With PBEsol, we obtain for Ba2WO5 (space group #15) a shear modulus (Hill average) of 40.46 GPa, a Young's modulus (Hill average) of 105.4 GPa, a highest zone-centre vibration of the computed cell of 827.7 cm⁻¹, a Poisson's ratio (Hill average) of 0.302, a longitudinal speed of sound in a polycrystal of 4.532 km/s and a transverse speed of sound in a polycrystal of 2.412 km/s.

Calculations on C11H16ClNO2 (space group #2) with HSE06 yield a computed least direct gap of 4.42 eV and a computed band gap with spin-orbit coupling of 4.41 eV.

With PBEsol, we obtain for hexagonal delafossite YCuO2 (uniaxially strained by +0.8% along [0001]) (remark: without LO-TO splitting) a highest zone-center phonon of 719 cm⁻¹.

With r²SCAN, we obtain for TiVGe (space group I4/mmm) (+2.25% shear strain between [100] and [001]) a density of states within about 0.2 eV of the Fermi level of 0.522 states/eV per atom, an energy relative to the unstrained cell of 2.103 meV/atom and a shear stress of 1.981 GPa.

With MACE-MPA-0+D3(BJ) (machine-learned potential), we obtain for NaS2TaO7 (space group #63) a bulk modulus of 36 GPa.

Calculations on Li10PbSi2O10 (space group #12) with r2SCAN shifted to the HSE06 gap yield a refractive index at 589 nm (along b) of 1.77, a refractive index at 589 nm (at 36° from a) of 1.78 and a refractive index at 589 nm (at 46° from c) of 1.84.

Calculations on the (100) surface of RuSbAs (space group Pmn21) (ending in RuSbAs over RuSbAs) with r²SCAN yield an outer atoms move out from slab middle (Ru) of -0.16 Å, an outer atoms move out from slab middle (Sb) of 0.07 Å and an outer atoms move out from slab middle (As) of -0.14 Å.

Calculations on MgS (space group #216) (temperature: 300, grain: 20, mass of: Mg, mass: 65.4) with Boltzmann equation in r2SCAN, with Mg's mass set to 65.4 yield a mean lattice thermal conductivity at 300 K by the Boltzmann equation in r2SCAN, with one element's mass changed of 30.69 W/(m K), a lattice thermal conductivity in its best direction at 300 K by the Boltzmann equation in r2SCAN, with one element's mass changed of 30.69 W/(m K), a lattice thermal conductivity in its worst direction at 300 K by the Boltzmann equation in r2SCAN, with one element's mass changed of 30.69 W/(m K), a ratio of the best direction's lattice thermal conductivity to the worst's at 300 K by the Boltzmann equation in r2SCAN, with one element's mass changed of 1.00, a mean lattice thermal conductivity with one isotope of each element at 300 K by the Boltzmann equation in r2SCAN, with one element's mass changed of 33.99 W/(m K) and a mean width of the phonons, as a share of their frequency, at 300 K by the Boltzmann equation in r2SCAN, with one element's mass changed of 1.22 %.

With r2SCAN+rVV10 shifted to the HSE06 gap, we obtain for K2Ag2ZrS4 (space group #21) an onset of direct absorption at 1 per μm of 3.32 eV, a computed onset above band gap of 0.47 eV, an onset of direct absorption at 10 per μm of 3.79 eV, a direct absorption at 589 nm of 0.00 per μm and an efficiency of an ideal solar cell 0.5 μm thick by direct absorption of 1.7 %.

Calculations on K2Ce(PO4)2 (space group I41/amd) with r2SCAN+rVV10 yield a volume of 16 Å³ per atom. Experimentally, it has a volume of 15.86 Å³/atom (diffraction).

Calculations on the (010) surface of Ag5Cu4 (space group Fmmm) (8.1 Å film) with optPBE-vdW (remark: doubtful: it includes the strain energy of another functional's geometry) yield a surface energy of 1.1 J/m².

With r2SCAN + SOC, we obtain for electrons as charge carriers in Mg2HfTiN4 (space group #10) (remark: The undoped crystal's own electrons and holes change the coefficient by 10 μV/K or more up to 10¹⁸ per cm³ at 900 K, and the second set's often at heavier doping and lower temperature too. Those values hang on the gap, and on giving electrons and holes the same relaxation time. r2SCAN usually makes a gap too narrow. HSE06 gives these bands a gap of 1.54 eV) a highest power factor over relaxation time (300 K) of 9.7 ×10¹⁰ W/(m K² s), a highest power factor over relaxation time (600 K) of 31 ×10¹⁰ W/(m K² s) and a highest power factor over relaxation time (900 K) of 56 ×10¹⁰ W/(m K² s).

Calculations on Cu4Mg3TeO8 (space group #12) with HSE06 yield a magnetic moment of 0.0 μB per atom.

Calculations on C14H8N2 (space group #15) with r2SCAN+rVV10 yield a distance to the next valence band of 0.00 eV.

Calculations on a dilute Y dopant in L10 NiPt with r²SCAN (remark: it replaces Ni) yield a heat of solution at saturation of 2.02 eV and a change of volume of 14.5 Å³ per solute atom.

Calculations on NaPF6·H2O (space group #52) with r²SCAN yield a quadrupole coupling size (O) of 9.40 MHz and a highest NQR line (O) of 2.57 MHz.